First-principles data

We ran r2SCAN on Mg2AuGa3 (Cmcm) and found that its cell volume per atom is 18 Å³ per atom. As measured, unstrained TiGa3 (I4/mmm) has a volume of 15.67 Å³/atom (diffraction). When D022-TiGa3 (I4/mmm) (+0.5% biaxial strain in the (001) plane) is calculated with LDA, the cell volume per atom is 15 Å³ per atom. Experimentally, PtPb (P63/mmc) has a volume of 21.49 Å³/atom (diffraction). We ran LDA on PtPb (P63/mmc) and found that its cell volume per atom is 22 Å³ per atom. We ran r²SCAN+rVV10 on sodium tin bromide (NaSnBr3) (Cm) and found that its cell volume per atom is 32 Å³ per atom. We ran PBE on CoAl3 (P4/mmm) and found that its cell volume per atom is 14 Å³ per atom. Experimentally, Cu3AsS4 (Pmn21) has a volume of 18.27 Å³/atom (diffraction). We ran PBE on Cu3AsS4 (I-42m) and found that its cell volume per atom is 19 Å³ per atom. When KBe2F5 (I-42m) is calculated with r²SCAN+rVV10, the cell volume per atom is 16 Å³ per atom. In the lab, ZrCl2 (R3m) shows a volume of 21.33 Å³/atom (diffraction). When zirconium dichloride (ZrCl2) (Fm-3m) is calculated with r2SCAN, the cell volume per atom is 21 Å³ per atom. When Au2TeS (Cm) is calculated with r²SCAN+D4, the cell volume per atom is 25 Å³ per atom. We ran r2SCAN on Mg2TaN3 (Imm2) and found that its cell volume per atom is 10 Å³ per atom. We ran HSE06 on CsCu3S2 (P-3m1) and found that its cell volume per atom is 29 Å³ per atom. When Na3Co5F16 (P-1) is calculated with r²SCAN+U, the cell volume per atom is 12 Å³ per atom. We ran BEEF-vdW on TiRe2Si (Fm-3m) and found that its cell volume per atom is 14 Å³ per atom. Experiment gives CaCN2 (R-3m) at ambient pressure a volume of 14.54 Å³/atom (diffraction). When calcium cyanamide (CaCN2) (R-3m) (under 5 GPa) is calculated with r2SCAN, the cell volume per atom is 14 Å³ per atom. When potassium cyanamide (K2CN2) (C2/m) is calculated with r2SCAN, the cell volume per atom is 18 Å³ per atom. We ran r²SCAN+rVV10 on Ba3Zr2Te2S5 (I4/mmm) and found that its cell volume per atom is 29 Å³ per atom. When Zn2STe (R3m) is calculated with Stillinger-Weber (force field), the cell volume per atom is 24 Å³ per atom. We ran r²SCAN+rVV10 on LaSiBr (P-3m1) and found that its cell volume per atom is 28 Å³ per atom. We ran r²SCAN+rVV10 on Ba4Ti3SnO12 (Cm) and found that its cell volume per atom is 13 Å³ per atom. When KGaSbH (Pmn21) is calculated with HSE06, the cell volume per atom is 26 Å³ per atom. We ran PBEsol on NiVO(OH)4·H2O (P1) and found that its cell volume per atom is 7 Å³ per atom. When OsTcO4 (P21) is calculated with r2SCAN, the cell volume per atom is 11 Å³ per atom. When ThAu2Hg (Pmmn) is calculated with r2SCAN, the cell volume per atom is 23 Å³ per atom. When LaBi2Te2I5 (C2/m) is calculated with HSE06+D3, the cell volume per atom is 37 Å³ per atom. In experiments on GaN (P63mc), the volume is 11.52 Å³/atom (diffraction). We ran LDA on wurtzite gallium nitride (P63mc) and found that its cell volume per atom is 11 Å³ per atom. When BiScAl2N4 (R-3m) is calculated with PET-OMAD-S (machine-learned potential), the cell volume per atom is 11 Å³ per atom. In the lab, La (Fm-3m) shows a volume of 37.13 Å³/atom (diffraction). When hexagonal close-packed lanthanum is calculated with PBEsol, the cell volume per atom is 34 Å³ per atom. When SmTaO4 (P2/c) is calculated with r2SCAN, the cell volume per atom is 13 Å³ per atom. In the lab, RbAu5 (P6/mmm) shows a volume of 21.30 Å³/atom (diffraction). We ran PBEsol on RbAu5 (P6/mmm) and found that its cell volume per atom is 21 Å³ per atom. We ran r²SCANh on NbMoO5(OH) (Pc) and found that its cell volume per atom is 12 Å³ per atom. In the lab, TaC (Fm-3m) shows a volume of 11.04 Å³/atom (diffraction). When rock-salt TaC (Fm-3m) is calculated with PBE, the cell volume per atom is 11 Å³ per atom. We ran r2SCAN on Th3PaAl4 (Pm) and found that its cell volume per atom is 26 Å³ per atom.